Calculated properties

- CdGeP2 [P-4m2]: hybrid DFT (HSE06) theoretical min. direct gap 0.47 eV; vs experiment: CdGeP2 (I-42d): band gap 1.8 eV
- rhombohedral K4PtH2 [R-3m]: hybrid DFT (HSE06) theoretical min. direct gap 2.70 eV, ρ 2.51 g/cm3
- wurtzite BeTe: PET-OMAD-S (machine-learned potential) cell volume per atom 22.1 Å³/atom
- CaMnPb [P4/nmm]: DFT (r2SCAN) theoretical min. direct gap 0.41 eV
- tetragonal LiV3Au2H4 [P4/mmm], spin polarization neglected: DFT (r2SCAN) theoretical band gap Eg 0.00 eV
- orthorhombic ZrAsTe [Pnma]: DFT (r2SCAN) ρ 7.23 g/cm3, cohesive energy of the solid 4.44 eV per atom, DOS(EF) 0.491 per eV per atom
- monoclinic Ag4Br5Cl [Cm]: r²SCAN+rVV10 cell volume per atom 25.3 Å³/atom
- Ta2RuCu [P4mm]: DFT (r2SCAN) formation enthalpy -0.15 eV per atom
- (10-10) trigonal Li5Al4 surface [P-3m1], 3.8 Å thin film: SevenNet-0 (machine-learned potential) surface energy 0.70 J/m^2
- rhombohedral CdZnS2 [R3m]: DFT (PBEsol) bulk modulus K 69 GPa
- tetragonal TlCu4S3 [P4/mmm]: hybrid DFT (HSE06) total magnetic moment per atom 0.00 Bohr magnetons per atom
- tetragonal Ba2Mn2As2O [P-4m2]: DFT (r2SCAN) cell volume per atom 24.0 Å³/atom
- anti-La2O3-type Mg3N2: r²SCAN+rVV10 formation enthalpy -0.83 eV per atom; vs experiment: Mg3N2 (cubic, Ia-3): formation enthalpy -461.5 kJ/mol (298 K)
- TiW3 [Cmmm]: DFT (PBEsol) cell volume per atom 15.7 Å³/atom
- InAlO3 [R3m], -1.2% biaxial strain in the (0001) plane: DFT (r2SCAN) (remark: doubtful) hole effective mass (harmonic mean over directions) 1.471 m₀
- rhombohedral In2GaAlO6 [R3], biaxially strained by -1.6% in the (0001) plane: PBE0@PBE theoretical smallest valence-to-conduction band gap at the same k-point 4.470 eV
- trigonal Zn2Mo3O8 [P3m1]: r²SCAN+U cell volume per atom 11.1 Å³/atom; vs experiment: Zn2Mo3O8 (P63mc): volume 10.94 Å³/atom (diffraction)
- scacchite (MnCl2) [R-3m]: r²SCAN+U cell volume per atom 24.2 Å³/atom
- hexagonal Zr2BTe [P63/mmc]: DFT (PBEsol) electron-phonon resistivity at 300 K along the direction of highest conductivity 33.12 micro-ohm cm, ρ_max/ρ_min over crystal directions 1.05, phonon contribution to the electrical resistivity at 77 K (Ziman formula) 4.01 micro-ohm cm, phonon-limited (1/ρ)(dρ/dT) at T = 300 K 0.41 % per K, Drude relaxation time at 300 K 9.0 fs, PBEsol plasma energy 4.00 eV
- trigonal Cs3K(TeO3)2 [P-3m1]: r²SCAN+rVV10 formation enthalpy -1.68 eV per atom
- cubic TlPtSe [P213]: DFT (r2SCAN) ρ 11.94 g/cm3, energy above the lowest-energy combination of other phases 147 meV/atom, cohesive energy of the solid 3.70 eV per atom, DOS(EF) 0.40 per eV per atom
- tetragonal Na2MgC4 [P42/nmc]: DFT (PBEsol) theoretical min. direct gap 4.22 eV
- rhombohedral BaInPF [R-3m]: DFT (r2SCAN) Debye average elastic wave velocity (vm) 2.74 km s⁻¹, fastest elastic wave speed in any crystal direction 4.66 km s⁻¹, minimum sound velocity over all directions 2.10 km s⁻¹, longitudinal acoustic impedance of the polycrystalline aggregate 21.9 MRayl, Cahill's glass limit of the phonon thermal conductivity at 300 K 0.57 W/m·K
- hexagonal YHg3 [P63/mmc]: DFT (PBE) ρ 11.92 g/cm3, energy above the lowest-energy combination of other phases -52 meV/atom, cohesive energy of the solid 1.56 eV per atom, DOS(EF) 0.52 per eV per atom